{"compound": "BiLuLaO2", "space_group": "Imma, No. 74", "method": "r2SCAN+rVV10", "mean atomic volume [Å3/atom]": 21.1}
{"compound": "C15 Ir2Sr", "system": "-3% biaxial strain in the (001) plane", "method": "PBEsol", "mean atomic volume [Å3/atom]": 18.1}
{"compound": "InP", "system": "-1.2% uniaxial strain along [111]", "method": "SevenNet-l3i5+D3(BJ) (machine-learned potential)", "mean atomic volume [Å3/atom]": 25.4, "lab value": "unstrained InP (F-43m): volume = 25.27 Å³/atom (diffraction)"}
{"compound": "AlAuLaMg", "space_group": "F-43m, No. 216", "method": "revPBE", "mean atomic volume [Å3/atom]": 23.7}
{"compound": "Be4KGeAs2", "space_group": "P4mm, No. 99", "method": "r2SCAN", "mean atomic volume [Å3/atom]": 17.3}
{"compound": "Ag", "system": "at 9 GPa", "method": "PBEsol", "mean atomic volume [Å3/atom]": 15.6, "lab value": "Ag (Fm-3m) at ambient pressure: volume = 16.87 Å³/atom (diffraction)"}
{"compound": "UPdBa2O6", "space_group": "C2/m, No. 12", "method": "r2SCAN+rVV10", "mean atomic volume [Å3/atom]": 15.9}
{"compound": "Nb6Cd6O19Se2", "space_group": "I-42d, No. 122", "method": "r2SCAN", "mean atomic volume [Å3/atom]": 13.9}
{"compound": "GaAgI4", "space_group": "Pmn21, No. 31", "method": "r2SCAN+rVV10", "mean atomic volume [Å3/atom]": 37.6}
{"compound": "SiIF5", "space_group": "Cm, No. 8", "method": "r2SCAN+D4", "mean atomic volume [Å3/atom]": 18.8}
{"compound": "AgAlO2", "space_group": "P63/mmc", "system": "at 2 GPa", "method": "PBEsol", "mean atomic volume [Å3/atom]": 10.8, "lab value": "AgAlO2 (P63/mmc) at ambient pressure: volume = 11.09 Å³/atom (diffraction)"}
{"compound": "Y3Cu5Be2Si5", "space_group": "Imm2", "method": "PBE", "mean atomic volume [Å3/atom]": 15.3}
{"compound": "WAs", "space_group": "I41md, No. 109", "method": "MS2", "mean atomic volume [Å3/atom]": 15.9}
{"compound": "stishovite (SiO2)", "space_group": "P42/mnm", "system": "+1% uniaxial strain along [100]", "method": "PET-OMAD-S (machine-learned potential)", "mean atomic volume [Å3/atom]": 7.9, "lab value": "unstrained SiO2 (P42/mnm): volume = 7.75 Å³/atom (diffraction)"}
{"compound": "alpha-In2CdSe4", "method": "MACE-MPA-0 (machine-learned potential)", "mean atomic volume [Å3/atom]": 30.8}
{"compound": "Ni2K5F12", "space_group": "R3m, No. 160", "method": "r2SCAN+U", "mean atomic volume [Å3/atom]": 16.1}
{"compound": "InScN2", "space_group": "P4/nmm, No. 129", "method": "r2SCAN", "mean atomic volume [Å3/atom]": 12.1}
{"compound": "AlGaNP", "space_group": "Pmm2, No. 25", "method": "PET-MAD-S 1.6 (machine-learned potential)", "mean atomic volume [Å3/atom]": 15.1}
{"compound": "W2GdLiO8", "space_group": "P2/c, No. 13", "method": "HSE06", "mean atomic volume [Å3/atom]": 11.8}
{"compound": "CsYZnTe3", "space_group": "Cmcm", "method": "r2SCAN", "mean atomic volume [Å3/atom]": 36.9, "lab value": "volume = 35.46 Å³/atom (153 K, diffraction)"}
{"compound": "Co4FeY", "space_group": "P-6m2, No. 187", "method": "r2SCAN", "mean atomic volume [Å3/atom]": 14.0}
{"compound": "LaSbTe", "space_group": "P4/nmm, No. 129", "method": "r2SCAN+rVV10", "mean atomic volume [Å3/atom]": 31.1}
{"compound": "Ti2TaRu3", "space_group": "P4/mmm", "method": "PBE", "mean atomic volume [Å3/atom]": 15.0}
{"compound": "cubic antiperovskite Ca3NSb", "method": "PBEsol", "mean atomic volume [Å3/atom]": 22.3, "lab value": "volume = 22.87 Å³/atom (diffraction)"}